Simulation summary

| Compound | Space group | Case | Theory | Remark | Cell volume per atom [A^3/atom] | lab value |
|---|---|---|---|---|---|---|
| Ba2PI | R-3m, no. 166 | - | PET-OMat-S (machine-learned potential) | - | 41.4 | - |
| Cu8SiGe3S12 | P1, no. 1 | - | PBEsol | - | 18.5 | - |
| zinc-blende BeSe | F-43m | at 5 GPa | PBEsol | - | 15.9 | - |
| K4Y3ScS8 | R-3m, no. 166 | - | r2SCAN+rVV10 | - | 24.8 | - |
| In3GaN2Sb2 | Cm, no. 8 | - | PBEsol | - | 22.0 | - |
| Sc4CoPd2Zn | R-3m, no. 166 | - | r²SCAN | - | 17.5 | - |
| ThCr2Si2-type NdCo2Si2 | - | - | r²SCAN | - | 15.3 | volume = 15.54 Å³/atom (diffraction) |
| MgZn3La4Sn4 | C2/m, no. 12 | - | PBEsol | doubtful: it relaxed to a cell whose proportions differ from the given one's by over 8% | 25.9 | - |
| AlNbO4 | Fd-3m, no. 227 | - | PET-MAD-S 1.6 (machine-learned potential) | - | 12.2 | - |
| TaNb3Co2Ni2 | I4mm, no. 107 | superlattice period 1 + 1 | r2SCAN+rVV10 | - | 14.1 | - |
| YMgAl | Imma | - | PBEsol | - | 22.2 | - |
| HfZrTa2Ge2 | I4mm, no. 107 | under uniaxial strain of -0.5% in the [110] direction | HSE06 | - | 18.3 | - |
| Y2Hf2Pb2C3 | P-3m1, no. 164 | spin polarisation off | r²SCAN | - | 18.5 | - |
| MgZrRuRh | P4mm, no. 99 | - | r²SCAN | - | 16.2 | - |
| Sn3Se4Te2 | P-3m1, no. 164 | under uniaxial strain of +0.8% in the [11-20] direction | HSE06+D3(BJ) | - | 26.4 | - |
| α-SnO | P4/nmm, no. 129 | - | r2SCAN+rVV10 | - | 17.1 | volume = 17.48 Å³/atom (diffraction) |
| HfNb2Au | P4/mmm, no. 123 | - | HISS | - | 18.8 | - |
| RaSr2PdO5 | Immm, no. 71 | - | PET-MAD-S 1.6 (machine-learned potential) | - | 15.6 | - |
| Cu2MgSiS4 | Pc | - | HSE12s | - | 19.1 | Cu2MgSiS4 (Pmn21): volume = 18.83 Å³/atom (293 K, diffraction) |
| CsTlCdTe2Se | Cc | - | r2SCAN+rVV10 | - | 38.2 | - |
| Hf2ZrSe | Cmcm, no. 63 | - | r²SCAN | - | 20.2 | - |
| AlH7B2P2O13 | C2/c, no. 15 | - | r²SCAN | - | 8.7 | - |
| antiperovskite FeCo3N | - | - | LDA | - | 9.8 | - |
| PdCu2Al3 | P4/mmm, no. 123 | - | EAM (force field) | doubtful: it relaxed to a cell whose proportions differ from the given one's by over 8% | 15.2 | - |
| In3PAs2 | P-3m1, no. 164 | - | PET-OMat-S (machine-learned potential) | - | 22.9 | - |
| Tm5Pt2 | C2/c, no. 15 | - | r2SCAN+rVV10 | - | 25.0 | - |
| Ag2HgCdF8 | F222, no. 22 | - | r²SCAN | - | 13.7 | - |
| K3Mg2H7 | I4/mmm | - | r²SCAN | - | 14.3 | - |
| NiZnTe | P4/nmm, no. 129 | - | LDA | - | 16.3 | - |
| Zr2RhAs | P21/m, no. 11 | - | r²SCAN | - | 18.9 | - |
| Ti3Ta3C2N4 | P3m1, no. 156 | - | HSE06 | - | 10.1 | - |
| Sc2GeSb2Te7 | P-3m1, no. 164 | - | r2SCAN+rVV10 | - | 30.8 | - |